| crystal | symmetry | case | experimental value | theory | remark | cell volume per atom [Å^3/atom] |
|---|---|---|---|---|---|---|
| BiAlTeO6 | P312, no. 149 | - | - | DFT (r2SCAN) | - | 12 |
| TlSbTe2 | R-3m, no. 166 | under 3 GPa pressure | TlSbTe2 (R-3m) at ambient pressure: volume 32.93 Å³/atom (diffraction) | mBEEF | - | 31 |
| Sr2ScMoO6 | C2/m, no. 12 | - | - | r2SCAN+U | - | 13 |
| La5ZnAl4 | P4/mmm, no. 123 | - | - | DFT (r2SCAN) | - | 28 |
| La2NiMnO6 | R32, no. 155 | - | - | r2SCAN+U | - | 12 |
| CsCuRuF6 | C2/c | - | - | DFT (r2SCAN) | - | 16 |
| SrHfRh2 | P4/mmm, no. 123 | - | - | DFT (r2SCAN) | - | 20 |
| Pd2Co2Ni2Si2Ge | Pm | - | - | DFT (r2SCAN) | doubtful: a missing or small moment may come from starting with too little spin, or none | 12 |
| Li2HgSnTe4 | I-42m, no. 121 | - | - | HSE06+D3 | - | 30 |
| Y2ScNi9 | R-3m, no. 166 | - | - | DFT (r2SCAN) | - | 14 |
| Ba2SrFeO6 | Fm-3m | - | - | MS-PBEl | - | 15 |
| Ti5Al2C3 | R-3m, no. 166 | ε_[11-20] = +2%, uniaxial | - | hybrid DFT (HSE06) | - | 13 |
| γ-FeSi2 | - | - | FeSi2 (P4/mmm): volume 12.47 Å³/atom (diffraction) | r2SCAN+rVV10 | - | 13 |
| MgPd3Pt6 | P21/m, no. 11 | - | - | DFT (r2SCAN) | - | 15 |
| trippkeite (CuAs2O4) | - | - | volume 14.65 Å³/atom (diffraction) | vdW-DF3-opt2 | - | 15 |
| Ag2SiTe3 | Imm2, no. 44 | - | - | r2SCAN+rVV10 | - | 30 |
| W2Cr3Si | R-3m, no. 166 | - | - | DFT (r2SCAN) | - | 13 |
| Bi2TiO5 | P21, no. 4 | non-spin-polarized | - | DFT (r2SCAN) | - | 16 |
| La4InGe | P21/m, no. 11 | - | - | DFT (r2SCAN) | - | 32 |
| SrAg2Al10 | Fmmm, no. 69 | - | - | DFT (r2SCAN) | - | 18 |
| WCr2PtC | P4/mmm, no. 123 | biaxially strained by -0.5% in the (001) plane | - | hybrid DFT (HSE06) | - | 13 |
| ZrTeSe4 | C2/m, no. 12 | - | - | rev-vdW-DF2 | - | 27 |
| Na3Au3Bi2 | R-3m, no. 166 | - | - | r2SCAN+rVV10 | - | 25 |
| In3GaAs3P | R3m, no. 160 | - | - | PET-OMat-S (machine-learned potential) | - | 27 |